Simulation summary

r2SCAN+U run on Cr2NiBaO8 (R-3, no. 148) finished: bulk elastic modulus = 56 GPa
r2SCAN+U run on orthorhombic Cr2Mo3O12 (Pbcn) finished: bulk elastic modulus = 42 GPa [experiment: Cr2Mo3O12 (monoclinic P2_1/a (alpha), P21/c): bulk modulus 28.7 GPa (high-pressure synchrotron powder XRD)]
DFT-r2SCAN run on Ca6Sn2Ge (P-62m) finished: bulk elastic modulus = 38 GPa
DFT-r2SCAN run on Bi2Co2NbSc (Pmn21, no. 31) finished: bulk elastic modulus = 125 GPa
r2SCAN+rVV10 run on PtNiS2Br2 (R-3m, no. 166) finished: bulk elastic modulus = 39 GPa
DFT-r2SCAN run on Al5AgSe8 (P-42m, no. 111) finished: bulk elastic modulus = 39 GPa
SevenNet-l3i5 (machine-learned potential) run on Au2InSb (P4/mmm, no. 123) finished: bulk elastic modulus = 74 GPa
r2SCAN+U run on WTaO5 (C2/c, no. 15) finished: bulk elastic modulus = 226 GPa
rVV10 run on SiBiSe3 (R-3, no. 148) finished: bulk elastic modulus = 30 GPa
DFT-r2SCAN run on NaMgScWO6 (P21) finished: bulk elastic modulus = 147 GPa
DFT-r2SCAN run on Sr6Ga2N (P21/c) finished: bulk elastic modulus = 21 GPa
DFT-HSE06 run on Zn5Hg2S7 (I-4m2, no. 119) finished: bulk elastic modulus = 70 GPa
DFT-r2SCAN run on RhMnV6 (Amm2, no. 38) finished: bulk elastic modulus = 156 GPa
DFT-PBEsol run on ordered Hf1.5Zr0.5ZnIn (I4mm, no. 107) finished: bulk elastic modulus = 112 GPa
r2SCAN+rVV10 run on GeSeS (I212121, no. 24) finished: bulk elastic modulus = 25 GPa
r2SCAN+rVV10 run on IrTa9Sb2 (P-3c1, no. 165) finished: bulk elastic modulus = 218 GPa
DFT-r2SCAN run on ordered Sc0.2Al0.4Ga0.4N (Imm2, no. 44) finished: bulk elastic modulus = 189 GPa
RPA run on AlTi2N MAX phase, r2SCAN-optimized structure finished: bulk elastic modulus = 160 GPa [experiment: bulk modulus 169 GPa (MAX phase)]
DFT-HSE06 run on HfBaAs2 (P63/mmc, no. 194) finished: bulk elastic modulus = 68 GPa
DFT-r2SCAN run on SnAlPd4Mn2 (R-3m, no. 166) finished: bulk elastic modulus = 145 GPa
r2SCAN+rVV10 run on AgBi2SbS6 (R3) finished: bulk elastic modulus = 46 GPa
MACE-MPA-0 (machine-learned potential) run on HfNi4Zn2Ge (P4/mmm) (remark: doubtful: it relaxed to a cell whose proportions differ from the given one's by over 8%) finished: bulk elastic modulus = 147 GPa
GFN1-xTB (tight binding) run on ordered Sn0.5Ge0.125Si0.375 (R3m, no. 160) finished: bulk elastic modulus = 42 GPa
DFT-PBEsol run on NbHf3CN3 (Pmm2, no. 25) finished: bulk elastic modulus = 283 GPa